First-principles data

Formula, Space group, System, experiment, Theory, Harmonic heat capacity at 298 K by r2SCAN [J/(mol K)]
Ta₂Hf₂C₃, R3̄m, -, -, "r2SCAN, harmonic, at constant volume", 133.7
Ir₂La₂CsSi₇, Cmcm, -, -, "r2SCAN, harmonic, at constant volume", 274
Nb₃B₂, P4/mbm, -, -, "r2SCAN, harmonic, at constant volume", 97.5
Cu₂Ni₃La, P6/mmm, -, -, "r2SCAN, harmonic, at constant volume", 141.6
beta-HgS, -, -, "heat capacity 11.1 cal/(mol K) (black, 298 K)", "r2SCAN+rVV10, harmonic, at constant volume", 47.0
Pt₆PbO₈, Pm3̄, -, -, "r2SCAN, harmonic, at constant volume", 294
ErCs₃Te₃, C2/m, -, -, "r2SCAN, harmonic, at constant volume", 172.2
AlMoSi, P3₂12, -, -, "r2SCAN, harmonic, at constant volume", 64.2
FeMnB₂, Amm2, -, -, "r2SCAN, harmonic, at constant volume", 70.4
Al₄GaNb, P6₃22, -, -, "r2SCAN, harmonic, at constant volume", 136.2
WRb₂O₄, C2/m, -, -, "r2SCAN, harmonic, at constant volume", 141.4
γ-CuI, F4̄3m, -, heat capacity 54.1 J/(mol K) (298 K), "r2SCAN, harmonic, at constant volume", 48.8
ScTe₅, Cmcm, -, -, "r2SCAN+rVV10, harmonic, at constant volume", 145.2
Y2N, R-3m, -, -, "r2SCAN+rVV10, harmonic, at constant volume", 66.6
HfScLi₂N₃, P2₁/m, -, -, "r2SCAN, harmonic, at constant volume", 124.6
BiOF, I-4, -, -, "r2SCAN, harmonic, at constant volume", 65.4
Ni₇BiS₁₆, R3̄, -, -, "r2SCAN, harmonic, at constant volume", 535
InHgAsSe, R3m, -, -, "r2SCAN, harmonic, at constant volume", 96.0
ZnTi3N2, P63/mmc, -, -, "r2SCAN, harmonic, at constant volume", 117.6
Th₂Ge, I4/mcm, -, -, "r2SCAN+rVV10, harmonic, at constant volume", 72.9
InZn₂AsN₄, I4̄2m, -, -, "r2SCAN, harmonic, at constant volume", 146.4
Cd₃LaAs₃, Cmcm, -, "Cd3LaAs3 (hexagonal ScAl3C3-type, P63/mmc): heat capacity 170 J/(mol K) (single crystal, 300 K, relaxation calorimetry)", "r2SCAN, harmonic, at constant volume", 168.7
Cu₃Pd₄Si, I4/mmm, -, -, "r2SCAN, harmonic, at constant volume", 188.0
Ru₃Co, P6₃/mmc, -, -, "r2SCAN, harmonic, at constant volume", 92.4
Sc2PtZn, Fm-3m, -, -, "r2SCAN, harmonic, at constant volume", 94.8
InZnSbSe, R3m, -, -, "r2SCAN+rVV10, harmonic, at constant volume", 96.0
PdSrS₂, I4₁/amd, -, -, "r2SCAN+rVV10, harmonic, at constant volume", 91.6
BiK₃Te₃, P2₁3, -, -, "r2SCAN+rVV10, harmonic, at constant volume", 171.5
wurtzite AlN, P63mc, -, heat capacity 30.8 J/(mol K) (ceramic), "r2SCAN, harmonic, at constant volume", 29.6
BaS₉, P1, element: Ba, -, "r2SCAN, harmonic, at constant volume", 222
Ni₂Mn, I4₁/amd, -, -, "r2SCAN, harmonic, at constant volume", 68.7
ZnTi₃C₂, P6₃/mmc, "element: Zn, at: M", -, "r2SCAN, harmonic, at constant volume", 113.4